First-principles data

1. Ca4SiO6 (R-3c), element: Ca: a learned potential, harmonic, on a structure that the potential relaxed and DFT didn't ratio of the lowest phonon gap's upper edge to its lower (1 if there is no gap) by a learned potential 1, zero-point energy by a learned potential 69.1 meV per atom, vibrational entropy at 298 K by a learned potential 185 J/(mol K), mean frequency of Ca's vibrations by a learned potential 245 cm⁻¹, root-mean-square displacement of Ca along one axis at 298 K by a learned potential 0.073 Å
2. ordered Mg₀.₅Cd₀.₅Te (P4̄m2, No. 115): DFT (PBEsol) lowest optical phonon at the zone centre (negative if imaginary) 42.58 cm⁻¹, mean Grüneisen parameter at 300 K 0.460, heat capacity at constant pressure at 300 K 47.92 J/(mol K), entropy at 298.15 K 86.56 J/(mol K)
3. AlB2-type ZrB2 (P6/mmm), at 10 GPa: PET-OMAD-S (machine-learned potential) entropy at 298.15 K 35.52 J/(mol K); vs experimental value: ZrB2 (P6/mmm) at ambient pressure: standard entropy 35.9 J/(mol K) (298 K)
4. LiH₃SO₅ (Cc, No. 9): a learned potential, harmonic, on a structure that the potential relaxed and DFT didn't ratio of the lowest phonon gap's upper edge to its lower (1 if there is no gap) by a learned potential 1.18, zero-point energy by a learned potential 161.1 meV per atom, vibrational entropy at 298 K by a learned potential 137 J/(mol K)
5. indium gallium antimonide (In₂GaSb₃) (I4̄m2, No. 119): DFT (PBEsol) lowest optical phonon at the zone centre (negative if imaginary) 34.74 cm⁻¹, mean linear thermal expansion coefficient at 300 K 5.592 10⁻⁶/K, mean Grüneisen parameter at 300 K 0.617, heat capacity at constant pressure at 300 K 144.96 J/(mol K), entropy at 298.15 K 256.44 J/(mol K)
6. cubic Laves phase NbBe₂: PBEsol, quasi-harmonic to first order, at constant pressure heat capacity at constant pressure at 300 K by PBEsol 59.7 J/(mol K)
7. orthorhombic MnP, j: 0.38, double counting: fixed, kelvin: 600: PBEsol+DMFT at 600 K with J = 0.38 eV and a fixed double counting, paramagnetic paramagnet's gap by DMFT 0.0 eV, mass enhancement by DMFT 1.4, electronic heat capacity coefficient γ by DMFT, per formula unit 8.2 mJ/(mol K²), paramagnet's largest lasting local moment along one axis by DMFT 0.4 μB, largest instantaneous local moment along one axis by DMFT 1.78 μB; vs experimental value: MnP (Pnma): band gap 0 eV (a metal, no gap), Sommerfeld coefficient 8.3 mJ/(mol K²) (roughly)
8. SrHf₂O₄F₂ (C2/c, No. 15): r²SCAN+rVV10, harmonic ratio of the lowest phonon gap's upper edge to its lower (1 if there is no gap) by r2SCAN 1, zero-point energy by r2SCAN 60.9 meV per atom, vibrational entropy at 298 K by r2SCAN 188.1 J/(mol K)
9. Li2LaIn (Fm-3m): PBEsol, harmonic, at constant volume harmonic heat capacity at 298 K by PBEsol 90.8 J/(mol K)
10. Sc₂Ta₄O₂Se₁₁ (P1̄, No. 2): r²SCAN+rVV10, harmonic highest phonon at Γ without the LO shift by r2SCAN 851 cm⁻¹, highest phonon by r2SCAN with dispersion forces 859 cm⁻¹, mean phonon frequency by r2SCAN 181 cm⁻¹, ratio of the lowest phonon gap's upper edge to its lower by r2SCAN with dispersion forces (1 if there is no gap) 2.22, zero-point energy by r2SCAN 33.6 meV per atom, vibrational entropy at 298 K by r2SCAN 663 J/(mol K)
11. ordered YI₀.₅Cl₀.₅O₃ (P2₁2₁2, No. 18), element: I: a learned potential, harmonic, on a structure that the potential relaxed and DFT didn't ratio of the lowest phonon gap's upper edge to its lower (1 if there is no gap) by a learned potential 1.07, zero-point energy by a learned potential 67.4 meV per atom, vibrational entropy at 298 K by a learned potential 101.0 J/(mol K), mean frequency of I's vibrations by a learned potential 295 cm⁻¹, root-mean-square displacement of I along one axis at 298 K by a learned potential 0.059 Å
12. NiBe₃Al₂ intermetallic (Cmcm, No. 63): PBEsol, quasi-harmonic to first order, at constant pressure heat capacity at constant pressure at 300 K by PBEsol 119.4 J/(mol K)